| Crystal | Symmetry | Functional | Remark | Result | experiment |
|---|---|---|---|---|---|
| InMnNaCl₄ | #11 | HSE06 | - | calculated minimum direct band gap 4.49 eV | - |
| Cs2NaBiBr6 | P21/c | HSE06 | - | calculated minimum direct band gap 4.15 eV; calculated band-gap energy (incl. SOC) 3.14 eV; calculated minimum direct band gap with spin-orbit coupling 3.14 eV | - |
| Ba2Pb(AsO4)2 | R-3m | HSE06 | - | calculated minimum direct band gap 5.56 eV; calculated band-gap energy (incl. SOC) 4.89 eV; calculated minimum direct band gap with spin-orbit coupling 5.11 eV | - |
| MgTi2O5 | P21 | r²SCAN | - | calculated minimum direct band gap 3.47 eV | MgTi2O5 (alloy, Cmcm): band gap = 3.4 eV |
| ilmenite NaSbO3 | R-3 | HSE06 | - | calculated minimum direct band gap 4.86 eV; calculated band-gap energy (incl. SOC) 4.69 eV; calculated minimum direct band gap with spin-orbit coupling 4.85 eV | band gap = 3.6 eV (ilmenite) |
| ZnNiTiO4 | Imma | HSE06 | - | calculated minimum direct band gap 2.98 eV | - |
| C₅H₈N₆O | #2 | HSE06 | - | calculated minimum direct band gap 4.23 eV; calculated band-gap energy (incl. SOC) 4.16 eV | - |
| Cd4GeSe6 | Cc | HSE06 | - | calculated minimum direct band gap 1.66 eV; calculated band-gap energy (incl. SOC) 1.60 eV | band gap = 1.77 eV (single crystal, direct, photocurrent quantum yield spectra) |
| W₂Cr₂InO₃F₉ | #155 | r2SCANh | - | calculated minimum direct band gap 2.63 eV; crystal density 5.90 g/cm³; energy above the convex hull of competing phases 324 meV per atom | - |
| Cu2CdGeTe3Se | Cm | HSE06 | - | calculated minimum direct band gap 0.71 eV | - |
| keutschite (Cu₂AgAsS₄) | - | HSE06 | - | calculated minimum direct band gap 1.46 eV; calculated band-gap energy (incl. SOC) 1.45 eV; crystal density 4.60 g/cm³; energy above the convex hull of competing phases 0 meV per atom | - |
| Cd₃AsBrCl₂ | #6 | HSE06 | - | calculated minimum direct band gap 1.72 eV; calculated band-gap energy (incl. SOC) 1.72 eV | - |
| C₁₃H₁₅NO | #2 | HSE06 | - | calculated minimum direct band gap 4.58 eV; calculated band-gap energy (incl. SOC) 4.52 eV | - |
| Sr2NiUO6 | P21/c | r2SCAN+U | - | calculated minimum direct band gap 1.71 eV | - |
| WNd₂O₆ | #19 | r²SCAN | 4f levels left out | calculated minimum direct band gap 3.80 eV; calculated band-gap energy (incl. SOC) 3.71 eV; calculated minimum direct band gap with spin-orbit coupling 3.71 eV | - |
| Hg₃Rb₂Cl₈ | #12 | HSE06 | - | calculated minimum direct band gap 4.30 eV; calculated band-gap energy (incl. SOC) 4.14 eV; calculated minimum direct band gap with spin-orbit coupling 4.27 eV | - |
| Cr₃Mg₂LuS₈ | #166 | HSE06 | - | calculated minimum direct band gap 2.78 eV | - |
| Ba₂Sb₂O₂Se₃ | #12 | GW (G0W0 from r2SCAN) | - | calculated minimum direct band gap 1.74 eV; Z_VBM 0.77; Z_CBM 0.78; calculated band-gap energy (incl. SOC) 1.68 eV; calculated minimum direct band gap with spin-orbit coupling 1.68 eV | - |
| Al₄Os₈Ge₃Si₆ | #15 | HSE06 | - | calculated minimum direct band gap 1.07 eV | - |
| Fr3Hg2F7 | I4/mmm | r²SCAN | - | calculated minimum direct band gap 3.40 eV; calculated band-gap energy (incl. SOC) 1.71 eV; calculated minimum direct band gap with spin-orbit coupling 3.20 eV | - |
| Ag3WCl8 | C222 | HSE06 | - | calculated minimum direct band gap 1.19 eV | - |
| Mg₂TeS | #160 | HSE06 | - | calculated minimum direct band gap 2.35 eV; calculated band-gap energy (incl. SOC) 2.05 eV | - |
| PuKO₃Cl | #11 | HSE06 | - | calculated minimum direct band gap 2.85 eV | - |
| Li₂SeO₄·H₂O | #4 | HSE06 | - | calculated minimum direct band gap 6.44 eV; calculated band-gap energy (incl. SOC) 6.44 eV | - |